Within r²SCAN, monoclinic Mn9W2Sc [C2, No. 5] is found to have a ⟨V_Bader⟩(Sc) of 11.4 Å^3, a ⟨V_Bader⟩(W) of 19.0 Å^3 and a ⟨V_Bader⟩(Mn) of 13.7 Å^3.

GeMnSe4 [C2/m] was studied in rVV10, where its wavenumber of the lowest-lying optical phonon at the Brillouin zone centre (negative if imaginary) equals 76.92 cm^-1.

When USb (Fm-3m) is measured, the ordered moment is 2.8 μB (for U). B1 uranium antimonide was studied in PBEsol+SOC, where its density of electronic states g(E) within roughly 0.2 eV on either side of the Fermi level equals 3.231 states/eV per atom, its maximum spin magnetic moment on a single atom equals 1.953 Bohr magnetons and its highest atom-resolved orbital moment mL in absolute value equals 3.181 Bohr magnetons.

Within r²SCAN, LuNi2B2 [C2/c] is found to have a real permittivity ε′ at 633 nm of -1.7 and an imaginary part of the dielectric constant at a wavelength of 633 nm of 16.

monolayer HfS2 on Mo(100) was studied in r²SCAN+rVV10 (remark: the sheet didn't stay whole), where its unrelaxed work of separation W_sep equals 2.73 J/m2, its vertical separation dz at the interface equals 1.60 Å, its work function Φ of the contact equals 3.89 eV and its change in E_vac after adding the 2D layer equals 1.20 eV.

monoclinic C18H10F2N2O4 [P2_1/c, No. 14] was studied in rVV10, where its length of lattice vector a equals 12.01 Å, its lattice parameter c equals 17.88 Å, its density equals 1.689 g/cc, its mean distance to the closest neighbouring atom equals 1.185 Å and its conventional unit-cell parameter β equals 117.8 degrees.

Within r²SCAN+U, Cu6NbO8 [F222] is found to have an unscreened plasma frequency of 0.29 eV, a root-mean-square Fermi velocity of 1.18 ×10⁵ m/s, a ρλ of 714 ×10⁻¹⁶ Ω m², a plasma frequency along the direction where it is lowest of 0.22 eV, an ωp,max of 0.36 eV and a resistivity–mean free path product along the best axis of 493 ×10⁻¹⁶ Ω m².

Gd2GeO5 [P21/c] was studied in r²SCAN, where its ΔEf equals -3.09 eV/atom.

monoclinic NH4Mo6S12·3NH3 [Pm, No. 6] was studied in r²SCAN+rVV10, where its B0 equals 32 GPa.

monoclinic ZnLu2O4 [C2/m, No. 12] was studied in r²SCAN, where its frequency of the highest polar LO mode equals 753 cm^-1.

Within r²SCAN, monoclinic ZnPbP2O7 [P2_1/c, No. 14] is found to have a shortest P–O distance of 1.52 Å, a shortest Zn–O distance of 2.01 Å and a shortest Pb–O distance of 2.45 Å.

An O monovacancy (V_O) in monoclinic Sr2TiO9P2 [Cc, No. 9] (site 4a at 0.0 0.21 0.0, in the growth that favours it most) was studied in r²SCAN with HSE06 band edges (remark: further charges may be stable), where its ΔHf (EF = E_VBM + Eg/2) equals -1.53 eV.

orthorhombic PbUO4 (lead uranate) [Pbcm, No. 57] was studied in r²SCAN with HSE06 band edges (remark: only lower bounds), where its p-type pinning energy E_pin(p) − E_VBM equals 0.80 eV and its depth of the n-type pinning level below EC equals 0.50 eV.

Within r²SCAN, orthorhombic Fe5GdP3 [Pnma, No. 62] is found to have a shortest Fe–P distance of 2.27 Å and a shortest Gd–P distance of 2.83 Å.

Within r²SCAN with HSE06 band edges, substitutional Ce on the Lu site (Ce_Lu) in cubic Lu2Sn2O7 (lutetium stannate) [Fd-3m, No. 227] (in the growth that favours it most) (remark: further charges may be stable) is found to have an E_f(q = +1, EF = E_VBM) of -2.62 eV, an E_f(q = 0, EF = E_VBM) of 0.17 eV and an E_f(q = -2, EF = E_VBM) of 9.36 eV.

Within r²SCAN, tetragonal IrRh2HfB [P4/mmm, No. 123] is found to have a real permittivity ε′ at 633 nm of 11 and an imaginary part of the dielectric constant at a wavelength of 633 nm of 13.